Compound  Space group  System  Method  Remark  Result  lab value
orthorhombic Al5As3S3  #25  -  the Bethe-Salpeter equation for an X-ray absorption spectrum (on r²SCAN's bands)  at one of S's 2 sites  X-ray absorption cross section at the first maximum of the sulfur K edge from the Bethe–Salpeter equation 0.28 Mb  -
tetragonal LaMgPdSi2  #119  -  r2SCAN  -  D(EF) 0.25 per eV per atom  -
ScMnCu4Ga2  P4/mmm  -  r2SCAN  -  Ga 4s orbital occupancy per atom 1.3; normalized first moment of the occupied Ga 4s projected density of states about EF -7.16 eV; Ga 4p orbital occupancy per atom 3.0; normalized first moment of the occupied Ga 4p projected density of states about EF -3.35 eV  -
Cs2KPuCl6  P21/c  -  r²SCAN+U  -  average volume per atom 36.1 Å^3/atom  -
cubic In2V2O7  #227  -  r²SCAN+U  -  density 6.18 g/cc; formation energy ΔEcp relative to the most competing phases 69 meV per atom  -
orthorhombic ordered Hf1.5Ti1.5In  #47  -  r2SCAN  -  B0 101 GPa  -
hexagonal Ti4SiC2Sb  #187  -  r2SCAN  -  average volume per atom 13.9 Å^3/atom  -
monoclinic Rb2K2V2O7  #12  -  r2SCAN  -  enthalpy of formation -2.47 eV per atom  -
Sr2Ca3Ga2  C2/m  -  r2SCAN  -  B0 22 GPa  -
tetragonal Ac2AgO4  #139  -  r2SCAN  -  partial DOS of Ag 4d states at EF per eV and Ag atom 0.21; partial DOS of Ac 6d states at EF per eV and Ac atom 0.003; partial DOS of Ac 5f states at EF per eV and Ac atom 0.003; partial DOS of O 2p states at EF per eV and O atom 0.072  -
orthorhombic YMg4Pt  #51  -  r2SCAN  -  L* (CIELAB colour) 85; a* 0.00; b* value 4; chroma C* 4  -
monoclinic Na2MgSiO4  #7  -  r2SCAN  -  density 2.69 g/cc; formation energy ΔEcp relative to the most competing phases -8 meV per atom; E_coh 5.15 eV per atom  -
monoclinic K2CoBr2F2  #12  -  HSE06  -  computed band gap 4.69 eV  -
orthorhombic ordered SrMg2.5Zn2.5  #47  -  r2SCAN  -  plasma frequency 5.21 eV; Fermi velocity vF (rms) 7.34 ×10⁵ m/s; electrical resistivity times electron MFP 14.3 ×10⁻¹⁶ Ω m²; smallest intraband plasma frequency 4.56 eV; ωp,max 5.81 eV; resistivity–mean free path product along the best axis 11.8 ×10⁻¹⁶ Ω m²  -
NASICON-type AgHf2(PO4)3  -  -  r2SCAN  -  rms thermal displacement of Ag atoms parallel to c at 298 K 0.089 Å; square root of the mean-square displacement (MSD) of Ag along an axis normal to c at 298 K 0.396 Å; rms thermal displacement of Hf atoms parallel to c at 298 K 0.064 Å; square root of the mean-square displacement (MSD) of Hf along an axis normal to c at 298 K 0.071 Å; rms thermal displacement of P atoms parallel to c at 298 K 0.080 Å; square root of the mean-square displacement (MSD) of P along an axis normal to c at 298 K 0.071 Å  -
orthorhombic SrNi3  #59  -  r2SCAN  -  magnetic polarization J 0.19 T; spin polarization P at the Fermi energy -40 %  -
orthorhombic LaRhH4  #71  -  r²SCAN shifted to the HSE06 gap  -  long-wavelength refractive index 3.10; electronic part of the relative permittivity (εel) 9.61; real part of the complex refractive index at 589 nm 3.03; Δn(λ → ∞) 0.929; Δn at 589 nm 0.497; direct absorption onset at α = 1 μm⁻¹ 1.19 eV  -
tetragonal Nb7Ir  #139  using the V7Ir cell parameters  PET-OMat-S (machine-learned potential)  without LO-TO splitting  highest phonon wavenumber at q = 0 (without LO–TO splitting) 365 cm^-1  -
tetragonal Y2Ge2O7  -  -  r2SCAN  signs depend on the cell's orientation  ionic Pockels coefficient r41 -0.03 pm/V  -
monoclinic K2PuO2Cl4  #12  -  r²SCAN+rVV10  -  CBM effective mass 13.00 m₀  -
triclinic BaBi6O4(PO4)4  #2  -  r2SCAN  -  phonon free energy at 50 K 73 meV per atom; phonon free energy at 100 K 71 meV per atom; phonon free energy at 200 K 58 meV per atom; phonon free energy at 298 K 38 meV per atom; phonon free energy at 600 K -57 meV per atom; phonon free energy at 1000 K -236 meV per atom  -
cubic CaCu3Rh2Ge2O12  #201  -  r2SCAN  -  maximum local moment m_max 0.37 μB; magnetic polarization J 0.06 T; absolute spin polarisation at the Fermi level 99 %; FM stabilisation energy against the most favourable competing order 9.7 meV per magnetic atom  -
hexagonal PtZn2Ga  #194  -  PET-OMat-S (machine-learned potential)  -  enthalpy of formation -0.42 eV per atom  -
La2Pd6Sn  P-3m1  -  r2SCAN  -  Pd NQCC (absolute value) 158 MHz; max. NQR freq. (Pd) 43.3 MHz; electric field gradient (EFG) Vzz at tin nuclei -10.0 ×10²¹ V/m²; Sn quadrupolar asymmetry parameter ηQ 0.00  -
cubic Ra2CoMoO6  #225  -  r²SCAN+U  -  E_above_hull 0.0 meV per atom; density 8.39 g/cc; ΔHf (incl. SOC) -2.402 eV per atom  -
Pnnm InS(010)/P4mm BaTiO3(210)  -  -  r²SCAN+rVV10  -  d_min (film–substrate) 2.06 Å  -
FeB-type ZrSi  -  -  isotropic Eliashberg theory in r²SCAN  -  superconducting transition temperature from isotropic Eliashberg theory 0.0 K  -
HP3-SiS2  -  under uniaxial strain of -0.5% in the [100] direction  PET-OMat-S (machine-learned potential)  -  average volume per atom 23.2 Å^3/atom  unstrained SiS2 (I-42d): volume 21.34 Å³/atom (diffraction)
trigonal CaHf4TiCo4NiSb6  #156  -  r2SCAN  -  B0 114 GPa  -
trigonal Rh3Zn2Ge  #164  -  r2SCAN  -  small-sphere absorption in water over the 400–700 nm range 15 μm²/μm³; small-sphere absorption in water over the 700–1350 nm range 6.3 μm²/μm³  -
In0.5625Ga0.4375As0.9375P0.0625/InP on InP(001)  -  -  HSE06 + spin-orbit coupling  -  band offset CBM(second layer) − CBM(first layer) 0.310 eV; band offset VBM(first layer) − VBM(second layer) 0.415 eV; computed band gap of the first layer 0.659 eV; computed band gap of the second layer 1.38 eV  -
orthorhombic ordered BaSe0.5S0.5  #59  -  r²SCAN+rVV10  -  C44 17.2 GPa; C55 42.4 GPa; C66 17.2 GPa  -